Computed values

When PtO(SeO4) in P21/c is calculated with r2SCAN+rVV10, the computed bandgap is 2.2 eV.

We ran hybrid DFT (HSE06) on monoclinic C6H22Cl7N4Rh in #15 and found that its computed bandgap is 3.6 eV.

We ran hybrid DFT (HSE06) on rhombohedral YAlCO in #166 and found that its computed bandgap is 1.3 eV.

When C6H10Br2HgN2S4 in P-1 is calculated with hybrid DFT (HSE06), the computed bandgap is 4.0 eV.

When MgScPtAg in F-43m is calculated with M06-SX, the computed bandgap is 0.0 eV.

When monoclinic C8H16MnN8O6 in #14 is calculated with r2SCAN+rVV10, the computed bandgap is 2.2 eV.

We ran hybrid DFT (HSE06) on Na4Y3ScO8 in R-3m and found that its computed bandgap is 5.9 eV.

When tetragonal Co2NiPd in #129 is calculated with hybrid DFT (HSE06), the computed bandgap is 0.0 eV.

When monoclinic Cs2NbSe2S in #12 is calculated with hybrid DFT (HSE06), the computed bandgap is 1.8 eV.

We ran DFT (r2SCAN) on trigonal MoMnGaN in #164 and found that its computed bandgap is 0.0 eV.

When Ti2VPt in P42/mmc is calculated with DFT (r2SCAN), the computed bandgap is 0.0 eV.

We ran DFT (r2SCAN) on rhombohedral Ag2In3Al3 in #155 and found that its computed bandgap is 0.0 eV.

We ran PBEsol+SOC on rhombohedral Zr4Ru in #166 and found that its computed bandgap is 0.0 eV.

We ran DFT (r2SCAN) on monoclinic La6Te4SO in #12 (at 4 GPa) and found that its computed bandgap is 0.0 eV.

We ran hybrid DFT (HSE06) on Ag2MgP2S6 in C2/c and found that its computed bandgap is 3.6 eV.

When monoclinic chromium(III) sulfide in #11 is calculated with hybrid DFT (HSE06), the computed bandgap is 1.6 eV. Experiment gives Cr2S3 (phase not stated) a band gap of 0.9 eV (n-type).

We ran hybrid DFT (HSE06) on AlNbO4 in Pbcn and found that its computed bandgap is 4.2 eV.

We ran hybrid DFT (HSE06) on AuIF6 in R-3 and found that its computed bandgap is 1.6 eV.

When orthorhombic Pd7S4 in #18 is calculated with hybrid DFT (HSE06), the computed bandgap is 0.0 eV.

When the (100) surface of tetragonal AgCuIn2Se4 in #121 (5.9 Å film) is calculated with HSEsol, the computed bandgap is 1.2 eV. In experiments on AgCuIn2Se4 (alloy, I-42d), the band gap is 1.09 eV (film, 300 K, optical transmission).

We ran hybrid DFT (HSE06) on tetragonal Rb2CaCdAs2 in #115 and found that its computed bandgap is 1.3 eV.

When KLiRuBr6 in P312 is calculated with hybrid DFT (HSE06), the computed bandgap is 1.6 eV.

When tetragonal Rb2HgSiSe4 in #121 (on the lattice of K2HgSiSe4) is calculated with hybrid DFT (HSE06), the computed bandgap is 2.9 eV.

We ran hybrid DFT (HSE06) on GeSi in P-3m1 and found that its computed bandgap is 0.7 eV. Measurements on Si0.5Ge0.5 (alloy, amorphous) find an optical gap of 1.45 eV (film, hydrogenated a-Si,Ge:H, about 50 at.% Ge, glow discharge, Tauc plot).